Calculated properties

Compound  Symmetry  System  experiment  Functional  Average volume per atom [A^3/atom]
scheelite-type CaWO4  -  at 3 GPa  CaWO4 (I41/a) at ambient pressure: volume = 13.02 Å³/atom (298 K, diffraction)  hybrid DFT (HSE06)  13
Pb3SnS4  P-1  C2/m order with 42% unlike pairs  -  DFT (r2SCAN)  26
triclinic RbCdAsBr3Cl3  P1  -  -  PET-OMAD-S (machine-learned potential)  33
orthorhombic FrLaZnSe3  Cmcm  -  -  r²SCAN+rVV10  33
trigonal Sr2Cu4AlSi  P-3m1  -  -  DFT (r2SCAN)  20
trigonal MgZn5Te6  P3m1  +1.6% biaxial strain in the (10-10) plane  -  DFT-PBEsol  29
tetragonal MgCd2Hg2Te5  I-4m2  -2% uniaxial strain along [001]  -  hybrid DFT (HSE06)  35
orthorhombic BiGaO3  Pcca  -  -  DFT (r2SCAN)  14
trigonal Cd5Te4S  P3m1  -  -  r²SCAN+rVV10  33
rhombohedral Ga2Al3As4Bi  R3m  -  -  PET-OMat-S (machine-learned potential)  25
monoclinic K2AgCuCl6  C2/m  -  -  r²SCAN+rVV10  24
Hf2Al2NbN5  R-3m  -  -  hybrid DFT (HSE06)  10
PtNi2Ge4  R-3m  +2.4% biaxial strain in the (0001) plane  -  DFT (LDA)  15
olivine Fe2SiS4  -  -  volume = 18.54 Å³/atom (diffraction)  DFT (r2SCAN)  18
monoclinic Y5Te4Se4  C2/m  -  -  r²SCAN+rVV10  32
YNi6As4  P-6m2  -  -  DFT (r2SCAN)  14
triclinic Cu9Ti2O6(B2O5)2(BO3)2  P-1  -  volume = 10.87 Å³/atom (diffraction)  DFT (r2SCAN)  11
monoclinic Hf3Zr2NbN6  C2/m  -  -  DFT (r2SCAN)  12
triclinic LiCa7Si8Te8O48  P1  -  -  r²SCANh  12
Cr2S3Se  P3m1  -  -  rev-vdW-DF2  17
TiAg2Ga  P4/mmm  -  -  MACE-MPA-0 (machine-learned potential)  17
orthorhombic BaIrAl4  Pmma  -  -  DFT (r2SCAN)  22
orthorhombic AgAuSn8  C222  -  -  optB88-vdW  26
Fe2Co  Cmmm  -  -  DFT (LDA)  11
orthorhombic UVO5  Pbcm  -  volume = 13.01 Å³/atom (diffraction)  r²SCAN+U  13
Lu2SbSe  R-3m  -  -  r²SCAN+rVV10  25
tetragonal TiNi2  I4/mmm  -  -  DFT (r2SCAN)  12
triclinic La4GeP2Se  P-1  -  -  DFT-PBEsol  28
monoclinic BaC2  C2/c  -  -  PET-OMat-S (machine-learned potential)  24
tetragonal AuGaTe2  I-42d  no spin  -  r²SCAN+rVV10  30
hexagonal Sr2PdGa3  P-6m2  -  -  DFT (r2SCAN)  25
orthorhombic Mg4SeTe3  Cmmm  -  -  PET-OMat-S (machine-learned potential)  25